Simulation summary

crystal & symmetry & case & theory & remark & result & experimental value \\
\hline
CaGeF6 & Fm-3m & - & hybrid DFT (HSE06) & - & computed lowest direct bandgap 8.87 eV; computed E$_{gap}$ with SO coupling 8.86 eV & - \\
In2Ge2ScGaTe6 & C2 & - & r2SCAN+rVV10 & - & formation energy from the elements -0.4 eV per atom & - \\
Y$_3$RuGa$_3$Ge$_2$ & P$\bar{6}$2m, no. 189 & - & DFT (r2SCAN) & metallic, and in good metals electrons carry most of the heat & B/G 1.52; longitudinal wave speed c$_L$ 5.09 km/s; transverse acoustic velocity 3.01 km/s; Debye-averaged speed of sound 3.34 km/s; Debye temp. 368 K; κ$_{ph}$,min 0.85 W/(m·K) & - \\
CaF$_2$ (110) covered by trigonal Si$_3$N$_4$ (10$\bar{1}$0) & - & - & r2SCAN+rVV10 & - & work of separation per unit area 1.81 J/m^2; shortest interatomic distance across the interface 1.62 Å; dipole potential step across the interface 1.44 eV & - \\
C$_{10}$H$_{20}$MgO$_{12}$ & P$\bar{1}$, no. 2 & at 0.5 gigapascals & HSE06+D3(BJ) & - & mean atomic volume 8 Å^3/atom & C10H20MgO12 (P-1) at ambient pressure: volume = 8.84 Å³/atom (296 K, diffraction) \\
(01$\bar{1}$2)-oriented Pr$_3$Th$_5$As$_8$ surface & R$\bar{3}$m, no. 166 & - & DFT (r2SCAN) & - & surface formation energy 0.8 J/m^2 & - \\
Ta$_2$ZnAl$_3$ & P6$_3$/mmc, no. 194 & - & DFT (r2SCAN) & - & ε$_2$ at 0.5 eV excluding the intraband (Drude) term 62; ε$_2$ at 0.75 eV excluding the intraband (Drude) term 47; ε$_2$ at 1 eV excluding the intraband (Drude) term 23; ε$_2$ at 1.25 eV excluding the intraband (Drude) term 20; ε$_2$ at 1.5 eV excluding the intraband (Drude) term 22; ε$_2$ at 2 eV excluding the intraband (Drude) term 22 & - \\
La$_5$AlS$_4$ & I4/m, no. 87 & - & r2SCAN+rVV10 & - & mean La Bader volume 23.6 Å^3; mean Al Bader volume 34.3 Å^3; mean S Bader volume 28.7 Å^3 & - \\
CaHfN$_2$ & R$\bar{3}$m, no. 166 & - & DFT (r2SCAN) & - & formation energy from the elements -1.8 eV per atom & - \\
BaGeSiS$_4$ & P2$_1$/m, no. 11 & at a temperature of 300 K & r2SCAN+rVV10 & - & κ$_L$ along a 1.7 W/(m·K); lattice thermal conductivity κ$_l$ in the b direction 2.7 W/(m·K); phonon thermal conductivity parallel to c 1.3 W/(m·K) & - \\
Co3Ni2Pt2 & C2/m & - & r2SCAN + SOC & - & local orbital moment on Pt with [0.05 0 1] as the spin quantisation axis 0.095 μ_B & - \\
BaMg$_3$In$_3$ & Pmmn, no. 59 & - & DFT (r2SCAN) & - & N(E$_F$) 0.35 per eV per atom & - \\
LaAg$_5$Cl$_8$ & I$\bar{4}$, no. 82 & - & DFT (r2SCAN) & - & ΔE$_{hull}$ 37 meV/atom; cohesive energy E$_c$ 3.27 eV per atom; mass density 5.00 g/cc & - \\
CaGa$_2$As$_2$ & P6$_3$/mmc, no. 194 & - & DFT (r2SCAN) & without LO-TO splitting & top zone-centre optical mode 280 cm^-1 & - \\
Heusler FeCo$_2$Ga & - & - & SOGGA & - & mean atomic volume 11 Å^3/atom & volume = 11.80 Å³/atom (diffraction) \\
RbLa$_2$CuSe$_4$ & Cmcm, no. 63 & - & r2SCAN+rVV10 & - & CBM effective mass 0.74 m_0 & - \\
rhombohedral Al$_4$C$_3$ & - & - & PBEsol on HSE06 bands + SOC & - & μ$_h$,ab (300 K) 29.88 cm²/Vs; μ$_h$ (∥ c, 300 K) 11.59 cm²/Vs; mean mobility of holes parallel to the strained plane at 300 K 20.73 cm²/Vs; 300 K hole mobility in the direction normal to the strained plane 29.88 cm²/Vs & - \\
Ca$_3$Pd$_4$Sn$_7$ & C2/m, no. 12 & - & DFT (r2SCAN) & - & N(E$_F$) 0.41 per eV per atom & - \\
O-terminated diamond (001) covered by TiSi & - & - & r2SCAN with HSE06 band edges & this method failed its lab check & barrier height Φ$_{Bn}$ 3.11 eV; barrier height Φ$_{Bp}$ 2.19 eV & - \\
monoclinic HfO$_2$ & - & interstitial Au (Au$_{\mathrm{i}}$), in the growth regime where the defect forms most readily & r2SCAN with HSE06 band edges & further charges may be stable & ΔE$_f$(q = +2) with the Fermi energy at the VBM 0.96 eV; ΔE$_f$(q = +1) with the Fermi energy at the VBM 3.02 eV; ΔE$_f$(q = 0) with the Fermi energy at the VBM 6.87 eV; ΔE$_f$(q = -1) with the Fermi energy at the VBM 10.33 eV & - \\
ordered PdIn$_{0.5}$Ga$_{0.5}$ & P6$_3$/mmc, no. 194 & - & DFT (r2SCAN) & - & wavelength of the reflectance dip 470 nm; dip reflectance 55 % & - \\
MoSiC2 & P-4m2 & - & TPSS & - & mean atomic volume 12 Å^3/atom & - \\
Ba$_2$SrAl$_2$N$_4$ & Pna2$_1$, no. 33 & - & DFT (r2SCAN) & - & mass density 5.11 g/cc; ΔE vs. competing phases 8 meV/atom; cohesive energy E$_c$ 4.72 eV per atom & - \\
PtS2 & P63mc & - & r2SCAN+rVV10 & - & average Bader charge of Pt 0.53 e; average Bader charge of S -0.27 e & - \\